Experimental results

| formula | volume of the unit cell [Å³], experimental |
|---|---|
| SrFe2As2 (tetragonal, I4/mmm, 10 atoms per cell, 298 K) | 189.9 |
| Yb2Te4SO14 (P-1, 42 atoms per cell, 100 K, diffraction) | 581.2 |
| ZnSeO3 (Pbca, 40 atoms per cell, diffraction) | 535.9 |
| Sc2Co3Si (P63/mmc, Z = 2, diffraction) | 167.5 |
| Pd3As (Ni3P type, I-4, Z = 8) | 477 |
| C9H5ClN (P21/c, Z = 4, 113 K, diffraction) | 643.5 |
| LaNi4Mg (MgCu4Sn type, F-43m, Z = 4) | 370.1 |
| Sr2CrWO6 (Fm-3m, Z = 4, X-ray powder diffraction) | 477.8 |